crystal  symmetry  case  experiment  method  V/N [Å3/atom]
TlBiSnTe3  P2_1/m  -  -  r2SCAN+rVV10  34.7
anti-rutile dititanium nitride  -  -1% biaxial strain in the (110) plane  unstrained Ti2N (P42/mnm): volume = 12.37 Å³/atom (diffraction)  GFN1-xTB (tight binding)  12.2
Cd2SnGeP2Sb2  C2  -  -  PET-OMat-S (machine-learned potential)  29.3
BaSr3Ni4  P3m1  -  -  DFT (r2SCAN)  29.6
KLuGeS3  P21/m  -  -  r2SCAN+rVV10  25.4
CaTiPb2O6  F-43m  -  -  DFT (PBEsol)  13.2
Cu3Cd2AsO6  C2/m  -  -  r2SCAN+D3(BJ)  12.8
SiSe2 (silicon(IV) selenide)  P-3m1  -1% uniaxial strain along [11-20]  unstrained SiSe2 (Ibam): volume = 28.25 Å³/atom (diffraction)  MACE-MPA-0+D3(BJ) (machine-learned potential)  20.6
SrDy2O4  Pnma  -  -  DFT (r2SCAN)  14.6
Rb2ZnS2  Ibam  -  -  DFT (r2SCAN)  28.9
V6Pd2CuAu  Amm2  -2% uniaxial strain along [001]  -  SevenNet-0 (machine-learned potential)  13.8
GaBiTe2  R-3m  -  -  DFT (r2SCAN)  31.0